Experimental results

composition & method & unit cell volume [Å³] \\
\hline
UO2 (Fm-3m, Z = 4, powder, X-ray diffraction) & experiment & 164 \\
C20H20F6O4PS12 (P-1, 63 atoms per cell, 293 K, diffraction) & experiment & 769 \\
BaDy2O4 (orthorhombic Pnam, Pnma, Z = 4, 0.07 K, Pnam setting, neutron powder diffraction) & experiment & 437 \\
CoBi2SO7 (Pbcm, 44 atoms per cell, diffraction) & experiment & 608 \\